Simulation summary

Crystal & Space group & System & Functional & Result & measured \\
\hline
NaTlGeCl4 & #11 & - & r²SCAN+rVV10 & V_zz at the Ge nucleus -9.77 ×10²¹ V/m²; Ge quadrupolar asymmetry parameter η_Q 0.21; absolute value of the nuclear quadrupole coupling constant of germanium 46.3 MHz; Ge NQR frequency ν_NQR (highest line) 7.69 MHz & - \\
β-GeSe2 & #14 & antisite germanium on the selenium sublattice, site 4e at 0.17 0.02 0.19 & r²SCAN+rVV10 with HSE06 band edges & emission linewidth at 300 K for electron capture by the +2 charge state 0.45 eV & - \\
(111) Pb2PdBr6 surface & #14 & top layer Br, then Br and Br, from the bulk band edges & HSE06 & surface EA 4.84 eV & - \\
CoMnSe2 & P-4m2 & - & r²SCAN+rVV10 & single-layer work function Φ 5.05 eV; net magnetic moment of the monolayer 2 μB per formula unit; layer thickness between outermost atomic planes 2.82 angstrom; strain ε of the layer when freed from the bulk -0.8 %; bulk layer spacing d 5.29 angstrom; nearest atom-pair distance across the interlayer gap 3.82 angstrom & - \\
rhombohedral KNbO3 & #160 & - & PET-OMAD-S (machine-learned potential) & average volume per atom 12.9 Å3/atom & KNbO3 (P4mm): volume 12.98 Å³/atom (diffraction) \\
Sc2Co3Ru & P63/mmc & - & r²SCAN with spin–orbit coupling & orbital moment of Co for c-axis magnetisation 0.090 μ_B; Co orbital magnetic moment (spin quantization axis along a) 0.087 μ_B; Ru orbital magnetic moment (spin quantization axis along a) 0.032 μ_B & - \\
CoAl2Cl8 & C2/c & - & r²SCAN+U+rVV10 & average volume per atom 24.7 Å3/atom & - \\
W3Ti & #223 & - & MACE-MPA-0 (machine-learned potential) & formation energy from the elements 0.11 eV per atom & - \\
CdAl4P4Se & R3m & at 600 K & r²SCAN & median group velocity v_g of the heat carriers in the most thermally resistive direction 2.4 km s⁻¹; κ-weighted median phonon lifetime for transport along the least conductive direction 25 ps & - \\
Mg2ZnCd3Se3Te3 & Cm & - & PET-MAD-S 1.6 (machine-learned potential) & average volume per atom 30.1 Å3/atom & - \\
C6H10N4O4 & #2 & - & r²SCAN+rVV10 & formation energy from the elements -0.51 eV per atom & - \\
BaCu6Te6Se & P2 & - & r²SCAN & elastic stiffness C11 78.5 GPa; elastic stiffness C12 39.6 GPa; elastic stiffness C13 43.1 GPa; elastic stiffness C22 76.5 GPa; elastic stiffness C23 39.9 GPa; elastic stiffness C33 74.9 GPa & - \\
Y6Mg23Pt & Fm-3m & - & r²SCAN & absorption cross section per unit volume of a small sphere in water from 400 to 700 nm 16 μm²/μm³; absorption cross section per unit volume of a small sphere in water from 700 to 1350 nm 3.6 μm²/μm³ & - \\
Ba3In2Sn7 & #166 & - & r²SCAN & Ba 5p orbital occupancy per atom 6.0; occupied Ba 5p band centre relative to E_F -14.57 eV; In 5s orbital occupancy per atom 1.4; occupied In 5s band centre relative to E_F -4.84 eV; In 5p orbital occupancy per atom 1.9; occupied In 5p band centre relative to E_F -3.82 eV & - \\
V5Ru6Si & P2/m & - & r²SCAN & shear modulus of elasticity 109 GPa; elastic modulus (E) 287 GPa; Poisson's coefficient ν 0.32; mass density 9.31 g/cc; bulk modulus 267 GPa; universal anisotropy 0.40 & - \\
BaFeMo2O8 & C2/m & - & HSE06 & calculated direct band gap 2.39 eV & - \\
Ti2PdIn & P4/mmm & - & r²SCAN & absorption cross section per unit volume of a small sphere in water from 400 to 700 nm 18 μm²/μm³; absorption cross section per unit volume of a small sphere in water from 700 to 1350 nm 6.7 μm²/μm³ & - \\
Y8Pt3Se4S & #166 & - & r²SCAN & elastic stiffness C11 122 GPa; elastic stiffness C12 46.1 GPa; elastic stiffness C13 58.3 GPa; elastic stiffness C33 117 GPa; elastic stiffness C44 40.2 GPa; elastic stiffness C14 -10.2 GPa & - \\
ZrSe2Cl2 & #12 & - & PET-OMAD-S+D3(BJ) (machine-learned potential) & average volume per atom 22.4 Å3/atom & - \\
AuTa2F12 & #2 & - & HSE06 & magnitude of the largest Au magnetic moment within atomic spheres 0.64 μ_B & - \\
(0001) TmCo3B2 surface & #191 & top layer TmB2, then 3 Co and, on the other side, top layer 3 Co, then TmB2 & r²SCAN & avg. surface energy γ_s 2.81 J m-2; mean direction-averaged surface stress (tensile positive) 2.1 N/m & - \\
La2Mg2Ni15 & R-3m & - & r²SCAN & local magnetic moment on La -0.09 μ_B & - \\
Bi2AsS2 & C2/m & Sb substituting for Bi (3-fold site), 8.33% Sb & HSE06 & calculated largest energy gap near the Fermi level 0.778 eV; calculated energy of the lowest unoccupied state relative to the highest occupied state 0.778 eV & - \\
RbCr3O8 & C2/m & - & r²SCAN+U & Rb 4p orbital occupancy per atom 6.0; rubidium 4p band centre (filled states only, valence band top at zero) -8.68 eV; Cr 3d orbital occupancy per atom 3.9; chromium 3d band centre (filled states only, valence band top at zero) -3.82 eV; O 2p orbital occupancy per atom 4.7; oxygen 2p band centre (filled states only, valence band top at zero) -2.97 eV & - \\